Simulation summary

Zr₀.₃₆Ti₀.₂₇Hf₀.₂₂Y₀.₁₅O₁.₉₃ glass | r2SCAN+rVV10 (remark: a learned potential made the glass) | Cahill-Pohl minimum thermal conductivity at 300 K: 1.0 W/mK | Cahill minimum lattice thermal conductivity κ_min at high temperature: 1.2 W/mK | longitudinal sound velocity: 5.56 km/s | transverse sound speed c_T: 2.89 km/s
titanium manganese antimonide (TiMnSb) (#129) | DFT-r2SCAN | min. optical phonon freq. at Γ (imag. as negative): 107.8 cm⁻¹
AlCrSe3 (Pnma) | DFT-r2SCAN | V_zz at the Al nucleus: -0.59 ×10²¹ V/m² | Al-site field-gradient asymmetry parameter: 0.87 | magnitude of the Al quadrupole coupling constant: 2.10 MHz | highest nuclear quadrupole resonance frequency of aluminum: 0.567 MHz | V_zz at the Cr nucleus: 0.84 ×10²¹ V/m² | Cr-site field-gradient asymmetry parameter: 0.70
Hf-Ti-Rh compound Hf₂TiRh (#123) | DFT-r2SCAN | average Hf Bader charge: 0.73 e | average Ti Bader charge: 0.37 e | average Rh Bader charge: -1.82 e
Fe-Ni compound FeNi₃ (#139), on the lattice of FePd3 | DFT-HSE06 | N(E) within ~0.2 eV of E_F: 0.364 states/eV per atom | spin polarization around the Fermi energy: -32.22 % | maximum site-projected spin moment: 3.594 μB [experiment: unstrained FeNi3 (Cu3Au type, Pm-3m): ordered moment = 2.99 μB (for Fe, ordered state)]
YPd2Au (P4/mmm) | DFT-r2SCAN | average Y Bader charge: 1.78 e | average Pd Bader charge: -0.51 e | average Au Bader charge: -0.75 e
strontium titanium nitride (Sr₇TiN₆) (#60) | DFT-r2SCAN | E_hull: 0.0 meV/atom | cohesion energy: 4.26 eV per atom | D_calc: 4.63 g/cm3
Nb₃Si₂(100) [P4/mbm] deposited on CuAlS₂(101) [I4̄2d] | r2SCAN+rVV10 with HSE06 band edges (remark: this method failed a lab check: a barrier's change between two metals on one substrate) | Schottky barrier Φ_n: 1.43 eV | Schottky barrier Φ_p: 1.70 eV
Zr₀.₇₆Si₀.₁₃Al₀.₁₁O₁.₉₄ glass | DFT-r2SCAN (remark: a learned potential made the glass) | static dielectric constant: 18.752
potassium lithium plutonium oxide (K₃LiPu₂O₉) (#164) | r2SCAN+U | mean atomic volume: 14.5 Å³/atom
tungsten digermanide (#62) | HSE06 + spin-orbit coupling | S_undoped(300 K): 4 μV K⁻¹ | S_undoped(600 K): 8 μV K⁻¹ | S_undoped(900 K): 6 μV K⁻¹
Sn-Au compound SnAu (#166) | OFR2 | mean atomic volume: 22.4 Å³/atom [experiment: SnAu (P63/mmc): volume = 22.35 Å³/atom (diffraction)]
Zr-Co-Pd-Al compound Zr₃Co₂PdAl₃ (#189) | DFT-r2SCAN | shear modulus G: 64.1 GPa | Young's modulus E: 167 GPa | Poisson's ratio ν: 0.30 | D_calc: 6.48 g/cm3 | modulus of hydrostatic compression: 140 GPa | universal elastic anisotropy index: 1.7
VNb2TaSi4 (Pmmm), at 12 GPa | DFT (LDA) | theoretical band-gap energy: 0.00 eV
Y-Ni-In-Ga compound Y₃NiIn₃Ga₂ (#189) | DFT-r2SCAN | reflectance trough wavelength: 540 nm | reflectivity at the dip wavelength: 46 %
tricobalt diphosphide (#115) | DFT-r2SCAN | E_f: -0.40 eV per atom